B2S3 (P21/c); r²SCAN+rVV10; isochoric heat capacity (50 K) 23.5 J/(mol K); isochoric heat capacity (100 K) 42.0 J/(mol K); isochoric heat capacity (200 K) 69.0 J/(mol K); isochoric heat capacity (298 K) 86.5 J/(mol K); isochoric heat capacity (600 K) 110.5 J/(mol K); isochoric heat capacity (1000 K) 119.0 J/(mol K); vs measured: B2S3 (phase not stated): heat capacity 111.7 J/(mol K) (298 K)
MoRu (Pmma); PBEsol+DMFT; electronic heat capacity coefficient γ 6.622 mJ/(mol K²)
Pd-substituted Ni3In7 (1 of 6 Ni sites); r²SCAN; volume change on forming from the elements -9.50 %; heat of formation -0.228 eV/atom; energy above competing phases 0.0018 eV/atom
SrCaS2 (P4/nmm); r²SCAN+rVV10; vibrational entropy (50 K) 8.4 J/(mol K); vibrational entropy (100 K) 36.0 J/(mol K); vibrational entropy (200 K) 87.6 J/(mol K); vibrational entropy (298 K) 123.6 J/(mol K); vibrational entropy (600 K) 190.8 J/(mol K); vibrational entropy (1000 K) 241.2 J/(mol K)
stannite Cu2HgSnTe4; r²SCAN+rVV10; energy above hull 2 meV/atom; cohesive energy 2.98 eV/atom; states at Fermi level 0.03 per eV per atom; unenhanced Sommerfeld coefficient 0.48 mJ/(mol K²); density 6.68 g/cm³; formation energy with spin-orbit coupling -0.164 eV/atom; vs measured: density 6.66 g/cm³ (tetragonal, directly measured density)
Gd3SbO3 (C2/m); r²SCAN; vibrational entropy (50 K) 24.5 J/(mol K); vibrational entropy (100 K) 73.5 J/(mol K); vibrational entropy (200 K) 153.3 J/(mol K); vibrational entropy (298 K) 212.1 J/(mol K); vibrational entropy (600 K) 325.5 J/(mol K); vibrational entropy (1000 K) 413.0 J/(mol K)
amorphous W72Ti28; r²SCAN (remark: a learned potential made the glass; some cells are partly ordered); vibrational entropy at 300 K 4.27 k_B per atom; zero-point energy 29.2 meV/atom
scheelite-type potassium pertechnetate (KTcO4); GGA-PBEsol; lowest optical phonon at the zone centre (negative if imaginary) 63.75 cm⁻¹; mean linear thermal expansion coefficient at 300 K 42.71 10⁻⁶/K; mean Grüneisen parameter at 300 K 1.514; heat capacity at constant pressure at 300 K 121.86 J/(mol K); entropy at 298.15 K 162.24 J/(mol K); vs measured: heat capacity 123.3 J/(mol K) (298.15 K, low-temperature calorimetry), standard entropy 164.8 J/(mol K) (298.15 K, low-temperature calorimetry)